Simulation summary

crystal & symmetry & case & method & remark & result & measured \\
\hline
Al$_{7}$Ti$_{3}$ & Cmmm & - & r2SCAN & - & volume 15.6 Å^3/atom & - \\
Os2OF8 & C2/m & 189Os Mössbauer spectrum & r²SCAN+rVV10 & - & Os isomer shift relative to a ¹⁸⁹Ir source 0.27 mm/s & - \\
InAu$_{5}$ & R32 & - & r2SCAN & - & density of electronic states at ε$_{F}$ 0.29 per eV per atom & - \\
MgSiO3 & Pbca & - & r2SCAN & - & volume 10.4 Å^3/atom & volume = 10.41 Å³/atom (diffraction) \\
Al$_{4}$GeO$_{8}$ & C2/m & substitutional Ga on the Ge site & r²SCAN with HSE06 band edges & further charges may be stable & zero-phonon line for electron capture in charge state 0 4.17 eV; relaxation energy for electron capture in charge state 0 1.36 eV; avg. phonon energy (e⁻ capture at q = 0) 74 meV; lower bound to the Huang-Rhys S factor for electron capture at a centre in charge state 0 18.5; classical nonradiative multiphonon (NMP) barrier for electron capture in charge state 0 1.44 eV; luminescence band maximum for radiative capture of an electron by the defect with charge 0 2.80 eV & - \\
ordered Mg$_{0.25}$Zn$_{0.75}$Te & P3m1 & - & BLYP & - & volume 32.7 Å^3/atom & - \\
Ag3Mn(PO4)2 & P-1 & - & r²SCAN+U and HSE06 & - & electronic contribution to the dielectric constant 3.86; lattice contribution to the permittivity ε$_{latt}$ 7.71; refr. index 1.97; optical anisotropy Δn 0.113; sub-bandgap reflectance 0.106; electronic polarizability 19.9 Å³ per formula unit & - \\
P6/mmm yttrium diboride (10$\bar{1}$0) on top of P6$_{3}$/m Ba$_{4}$Ta$_{2}$O$_{9}$ (0001) & - & - & r²SCAN+rVV10 & - & minimum atom–atom distance between film and substrate 2.24 angstrom & - \\
ZnMgY & P$\bar{6}$2m & - & r2SCAN & - & superconducting pairing gap 0.090 meV; superconducting London penetration depth 69 nm; coherence length 600 nm; γ (with electron-phonon mass enhancement) 7.7 mJ/(K² mol of formula units); DOS at E$_{F}$ summed over both spin channels 0.74 per eV per atom; plasma frequency ω$_{p}$ 3.5 eV & - \\
YMn2C2 & Fddd & - & r2SCAN & - & principal component of the electric field gradient at the carbon site -1.62 ×10²¹ V/m²; η$_{Q}$(C) 0.91 & - \\
CdMgEu & P$\bar{6}$2m & - & r2SCAN & - & bulk resistivity times mean free path along the axis where the product is largest 26.0 ×10⁻¹⁶ Ω m²; current spin polarisation P -28 % & - \\
HgLu$_{2}$SiO$_{6}$ & P$\bar{1}$ & - & r²SCAN+rVV10 & - & computed energy band gap 3.47 eV & - \\
ZrBaS$_{3}$ & P6$_{3}$/mmc & - & r²SCAN+rVV10 & - & effective mass of electrons in the (001) plane 0.17 m_0; electron effective mass along c 0.26 m_0 & - \\
Cs8Hg7MnH8F48 & Cm & - & r2SCAN & - & E$_{form}$ -1.82 eV/atom & - \\
IrRu & P$\bar{6}$m2 & - & r2SCAN & - & density of states at the Fermi level with spin-orbit coupling 0.93 per eV per atom; cohesive energy with SOC 6.28 eV/atom & - \\
TiYLaO$_{5}$ & P2$_{1}$/m & - & r2SCAN & - & volume 14.4 Å^3/atom & - \\
MgSr$_{5}$Se$_{4}$S$_{2}$ & C2/m & - & r2SCAN & - & density ρ 4.139 g cm⁻³; ⟨d$_{NN}$⟩ 2.938 angstrom; a 7.480 angstrom; b 12.88 angstrom; c-axis length 7.474 angstrom; conventional unit cell angle β 110.2 ° & - \\
monoclinic CuF$_{2}$ & - & - & r²SCAN and HSE06 & - & low-frequency dielectric constant 5.4 & - \\
ScCuPbSe$_{3}$ & Cmcm & - & r²SCAN shifted to the HSE06 gap & - & refractive index n along [100] at λ = 589 nm 3.93; refractive index along the b axis at 589 nm 3.76; refractive index at 589 nm for light polarized along c 3.99 & - \\
wurtzite AlSb & - & H at an interstitial site & r²SCAN+rVV10 with HSE06 band edges & - & charge-state transition level (+1/-1) referenced to the VBM 0.42 eV; charge-state transition level (+1/-1) under the CBM 1.22 eV & - \\
AlRh$_{2}$Sc$_{6}$ & Immm & - & r2SCAN & - & Sc 3d orbital occupancy per atom 1.8; E$_{F}$-referenced center of mass of the occupied Sc 3d partial DOS -1.59 eV; Rh 4d orbital occupancy per atom 8.5; E$_{F}$-referenced center of mass of the occupied Rh 4d partial DOS -2.99 eV; Al 3p orbital occupancy per atom 2.8; E$_{F}$-referenced center of mass of the occupied Al 3p partial DOS -1.94 eV & - \\
TiTaMnCo & P4mm & - & r²SCAN + spin-orbit coupling & - & m$_{orb}$(Co) for M ∥ c 0.060 μ_B; m$_{L}$(Co) with spins along the a direction 0.058 μ_B & - \\
RbNa2H3 & Immm & neutral Li interstitial, 30-atom cell & vdW-DF-cx & - & computed largest gap near E$_{F}$ 2.962 eV; computed HOMO-LUMO gap 0.000 eV & - \\
TiHf$_{3}$O$_{2}$N$_{4}$ & Ibca & - & HSE06 & - & E$_{form}$ -2.20 eV/atom & - \\
K2LaPmTe4 & P2/m & - & HSE06 & 4f levels left out & computed minimum direct band gap 2.03 eV; computed fundamental gap including spin–orbit effects 1.75 eV; computed direct gap E$_{g}$,dir with spin-orbit coupling included 1.76 eV & - \\
ordered Sn$_{0.25}$Ge$_{0.25}$Si$_{0.5}$ & I$\bar{4}$2d & - & r2SCAN & - & effective mass of electrons in the (001) plane 0.21 m_0; electron effective mass along c 0.72 m_0 & - \\
R$\bar{3}$m bismuth selenide (0001)/I4/mmm RbAgO (110) & - & - & r²SCAN+rVV10 with HSE06 band edges & - & valence band offset (film relative to the substrate) -0.13 eV & - \\
C$_{14}$H$_{12}$CuN$_{4}$O$_{4}$ & P2$_{1}$/c & - & r²SCAN+rVV10 & - & hull distance 240 meV atom⁻¹; cohesive energy 5.10 eV/atom; density ρ 1.82 g cm⁻³ & - \\
Mg$_{4}$SrBa$_{3}$F$_{16}$ & Cm & - & r2SCAN & - & electron DOS mass m$_{de}$ 0.56 m_0; effective DOS N$_{c}$ (T = 300 K) 1e+19 cm^-3; energy distance from the lowest conduction band to the next 1.13 eV; valence-band hole effective mass 9.1 m_0; valence-band density-of-states effective mass 11 m_0; N$_{v}$ at 300 K 9.1e+20 cm^-3 & - \\
BaSi$_{6}$N$_{8}$ & Imm2 & - & r2SCAN & - & low-frequency dielectric constant 10.7 & - \\
Ni$_{2}$AcAs$_{2}$ & Pnma & (101) surface, nonmagnetic calculation & r2SCAN & - & surface energy 1.06 J m⁻² & - \\
Pd$_{3}$Si & C2/m & - & r2SCAN & - & optical reflectivity R at 450 nm 54 %; optical reflectivity R at 550 nm 59 %; optical reflectivity R at 633 nm 62 %; optical reflectivity R at 650 nm 62 % & - \\